Mg4Rh2PdAg in R-3m, No. 166
functional: r2SCAN
bulk modulus: 108 GPa

CuMg14AlO16 in Pmmm, No. 47
functional: r2SCAN
bulk modulus: 168 GPa

C4H12Br4FeAs in F-43m
functional: SevenNet-l3i5+D3(BJ) (machine-learned potential)
bulk modulus: 12 GPa

SrCaAg2P2 in P-3m1, No. 164
functional: r2SCAN
bulk modulus: 65 GPa

CdMn2S3 in Cc, No. 9
functional: r2SCAN
bulk modulus: 60 GPa

LaRhGe in P21/c, No. 14
functional: r2SCAN
bulk modulus: 80 GPa

Ti3Pt4 in I4/mmm, No. 139
functional: PET-OMat-S (machine-learned potential)
bulk modulus: 173 GPa

La2LuNi2 in Cmmm, No. 65
functional: PBEsol
bulk modulus: 59 GPa

Ti3CrCo2 in Cmmm, No. 65
functional: r2SCAN
bulk modulus: 133 GPa

AgZnScF6 in P-31c, No. 163
functional: r2SCAN
bulk modulus: 51 GPa

Y2Ir3Ge5 in Ibam, No. 72
functional: r2SCAN
bulk modulus: 153 GPa

Na3Li3In2F12 garnet
functional: r2SCAN
bulk modulus: 44 GPa

RbCdInBi2 in P21/m, No. 11
functional: r²SCAN+rVV10
bulk modulus: 24 GPa

Hf5BAs3 in P63/mcm, No. 193
functional: r2SCAN
bulk modulus: 154 GPa

Ni2IrSn in P4/mmm, No. 123
functional: r2SCAN
bulk modulus: 210 GPa

Cr3Si-type V3Ge
functional: r2SCAN
bulk modulus: 197 GPa
experimental value: bulk modulus = 173 GPa (4.2 K)

Ba2Pd17 in R-3m
functional: r2SCAN
bulk modulus: 126 GPa

titanite (calcium titanium silicate) in C2/c, No. 15
functional: r²SCAN+D4, Reuss's bound, as under hydrostatic pressure
bulk modulus: 134 GPa
experimental value: bulk modulus = 131.4 GPa (titanite structure, A2/a, isothermal, high-pressure phase, fit to data above 3.6 GPa, K' fixed at 4, high-pressure X-ray diffraction)

TiIr8 in I4/mmm
functional: r2SCAN
bulk modulus: 349 GPa

Th2Al in I4/mcm, No. 140
functional: r2SCAN
bulk modulus: 70 GPa

ZrTi2S in Cmcm, No. 63
functional: r2SCAN
bulk modulus: 145 GPa

Sr2LuRuO6 in P21/c, No. 14
functional: r2SCAN
bulk modulus: 156 GPa

BaSr5Te6 in C2/m
functional: r²SCAN+rVV10
bulk modulus: 36 GPa

barium arsenate (Ba3(AsO4)2) in R-3m, No. 166
functional: r2SCAN
bulk modulus: 78 GPa

Sr12Fe8O27 in P-1, No. 2
functional: r²SCAN+U
bulk modulus: 133 GPa

In5As3S3 in Cm
functional: r2SCAN
bulk modulus: 37 GPa

K2PdH4 in I4/mmm, No. 139
functional: r2SCAN
bulk modulus: 16 GPa

Sr2CaNi7B2 in R-3m, No. 166
functional: r2SCAN
bulk modulus: 101 GPa

Mg2Rh3Bi in P-3m1, No. 164
functional: r2SCAN
bulk modulus: 140 GPa

Y2Ni4AgGe3 in P-4m2, No. 115
functional: r2SCAN
bulk modulus: 131 GPa

Mg2Y6N in Fm-3m, No. 225
functional: HSE06
bulk modulus: 53 GPa

Zn2MnN3 in Cmc21
functional: r2SCAN
bulk modulus: 173 GPa